half-Heusler NiSbSc
functional: PBEsol
softest optical mode frequency at q = 0 (negative if unstable): 204.7 cm^-1
lattice thermal conductivity (κ$_{xx}$ + κ$_{yy}$ + κ$_{zz}$)/3 at 300 K: 15.19 W/mK
mean κ$_{lat}$ of the monoisotopic crystal at T = 300 K: 15.67 W/mK
measured: thermal conductivity = 8.1 W/(m K) (295 K, measured total)

BaPd$_{2}$Sb$_{2}$ (P4/mmm)
functional: CHGNet 0.3.0 (machine-learned potential)
softest optical mode frequency at q = 0 (negative if unstable): 18.04 cm^-1

CN$_{2}$TaW$_{2}$ (P$\bar{6}$m2)
functional: PBEsol
softest optical mode frequency at q = 0 (negative if unstable): 123.1 cm^-1
basal-plane resistivity due to electron-phonon scattering at 300 K: 15.96 μΩ·cm
300 K lattice-scattering resistivity along c: 14.20 μΩ·cm
electron-phonon coupling parameter: 0.370
mean free path l$_{e}$ of conduction electrons at 300 K: 8.582 nm

K$_{2}$Pt (Fm$\bar{3}$m)
functional: PBEsol
softest optical mode frequency at q = 0 (negative if unstable): 94.32 cm^-1
lattice thermal conductivity (κ$_{xx}$ + κ$_{yy}$ + κ$_{zz}$)/3 at 300 K: 1.993 W/mK
mean κ$_{lat}$ of the monoisotopic crystal at T = 300 K: 2.000 W/mK

CuIn$_{2}$ (Fm$\bar{3}$m), in the unit cell of AuIn$_{2}$
functional: PET-OMat-S (machine-learned potential)
softest optical mode frequency at q = 0 (negative if unstable): 83.96 cm^-1

Ge$_{2}$VZr (P4/mmm)
functional: SevenNet-l3i5 (machine-learned potential)
softest optical mode frequency at q = 0 (negative if unstable): -75.95 cm^-1

cuprite Cu$_{2}$O, P = 12 GPa
functional: PBEsol
softest optical mode frequency at q = 0 (negative if unstable): 51.85 cm^-1

BaCa$_{2}$Sb$_{2}$ (P$\bar{3}$m1)
functional: PBEsol
softest optical mode frequency at q = 0 (negative if unstable): 71.60 cm^-1
lattice thermal conductivity (κ$_{xx}$ + κ$_{yy}$ + κ$_{zz}$)/3 at 300 K: 2.652 W/mK
300 K lattice thermal conductivity (LTC) transverse to the c axis: 2.528 W/mK
c-axis phonon thermal conductivity κ$_{ph}$ at T = 300 K: 2.900 W/mK
mean κ$_{lat}$ of the monoisotopic crystal at T = 300 K: 2.669 W/mK

HgPbS$_{2}$ (I4/mcm)
functional: PET-OMAD-S (machine-learned potential)
softest optical mode frequency at q = 0 (negative if unstable): -51.76 cm^-1

ordered Ge$_{1.5}$Si$_{1.5}$N$_{4}$ (R3)
functional: LDA
softest optical mode frequency at q = 0 (negative if unstable): 179.0 cm^-1

NiAs-type PdTe
functional: rev-vdW-DF2
softest optical mode frequency at q = 0 (negative if unstable): 79.06 cm^-1

AsBGaSb (R3m)
functional: LDA
softest optical mode frequency at q = 0 (negative if unstable): 73.35 cm^-1

SiC7 (P-43m)
functional: GFN1-xTB (tight binding)
softest optical mode frequency at q = 0 (negative if unstable): 498.4 cm^-1

HfZrTiN3 (I4mm)
functional: PBEsol
softest optical mode frequency at q = 0 (negative if unstable): 145.5 cm^-1

wurtzite GaN (P63mc)
functional: PBEsol
softest optical mode frequency at q = 0 (negative if unstable): 137.9 cm^-1
lattice thermal conductivity (κ$_{xx}$ + κ$_{yy}$ + κ$_{zz}$)/3 at 300 K: 221.8 W/mK
300 K lattice thermal conductivity (LTC) transverse to the c axis: 225.0 W/mK
c-axis phonon thermal conductivity κ$_{ph}$ at T = 300 K: 215.4 W/mK
mean κ$_{lat}$ of the monoisotopic crystal at T = 300 K: 299.9 W/mK
measured: thermal conductivity = 230 W/(m K) (295 K), thermal conductivity = 2 W/(cm K), or 200 W/(m K) (single crystal, 1e+18 carriers per cm³, in the basal plane, 298 K, n-type, laser flash), thermal conductivity = 200 W/(m K) (along c)

CuIr$_{3}$ (P$\bar{6}$m2)
functional: PET-OMAD-S (machine-learned potential)
softest optical mode frequency at q = 0 (negative if unstable): 84.58 cm^-1